First-principles data

crystal, symmetry, method, result, experiment
tetragonal Li₅CoN₂Br, P4/mmm, HSE06, calculated least direct gap 2.56 eV, -
tetragonal K₂HgGeO₄, I-4, r2SCAN, energy above hull 28 meV/atom; cohesive energy 3.70 eV/atom; density 5.16 g/cm³; formation energy with spin-orbit coupling -1.522 eV/atom, -
hexagonal YbCuBi, P6₃/mmc, r2SCAN, unscreened plasma energy of free electrons 2.09 eV; least unscreened plasma energy over polarisations 1.19 eV; lowest plasmon 12.73 eV; sunlight absorbed by an opaque piece 52 %; daylight through a 10 nm film 16 %; width of hyperbolic range 0.00 eV, -
rhombohedral SrAgF₆, R-3m, r2SCAN, width of hyperbolic range 0.22 eV; mean interband ε2 from 800 to 2500 nm 0.74, -
ZrNbMoN3, P-3m1, r2SCAN, density of states within about 0.4 eV of the Fermi level 0.396 states/eV per atom, -
monoclinic Cs₂CeSm₂S₆, C2/m, r2SCAN+rVV10, formation energy -2.12 eV per atom, -
tetragonal HfZrN₂O, I4mm, PBEsol, lowest optical phonon at the zone centre (negative if imaginary) 168.8 cm⁻¹, -
orthorhombic RbTb₂Ag₃Te₅, Cmcm, r2SCAN+rVV10, volume 30.2 Å³ per atom, "volume 30.29 Å³/atom (293 K, diffraction)"
monoclinic Cu₂CdSiS₂Te₂, C2, r2SCAN, onset of strong absorption (10 per μm) 2.174 eV; reflectance at 589 nm 31.28 %; refractive index at 589 nm 3.489; extinction coefficient at 589 nm 0.395; refractive index at 193 nm 1.961; extinction coefficient at 193 nm 1.960, -
trigonal Zn₅Se₄S, P3m1, r2SCAN, highest phonon frequency 330 cm-1; mean phonon frequency 164 cm-1; Debye temperature of the mean phonon frequency 315 K; widest phonon gap 6 cm-1; zero point energy 30.5 meV/atom; isochoric specific heat at 298 K 0.348 J/(g K), -
TiNbRu, Cmcm, r2SCAN, interband ε2 (3 eV) 27; interband ε2 (5 eV) 14, -
orthorhombic ScHf₂NiIr₂Al₃, Amm2, r2SCAN, "electrons per atom (filled shells, Sc 3d) 1.9; band centre from the Fermi level (filled shells, Sc 3d) -2.29 eV; electrons per atom (filled shells, Hf 5d) 3.0; band centre from the Fermi level (filled shells, Hf 5d) -2.91 eV; electrons per atom (filled shells, Ni 3d) 8.9; band centre from the Fermi level (filled shells, Ni 3d) -2.22 eV", -
interface of InAs with InAs₀.₁₂₅P₀.₅₆₂₅Sb₀.₃₁₂₅ on a (001) GaSb substrate, -, HSE06+SOC, hole barrier from the first layer into the second -0.123 eV; calculated first layer's gap 0.263 eV, -
orthorhombic Rb₂LiGeI₅, Cmc2₁, r2SCAN+rVV10, quadrupole coupling size (Ge) 20.2 MHz; highest NQR line (Ge) 3.36 MHz, -
cubic LuCu₆O₈, Fm-3m, r2SCAN, formation energy -1.25 eV per atom, -
Cu3ZnNi4O12, Im-3, HSE06, calculated gap of one spin 2.45 eV, -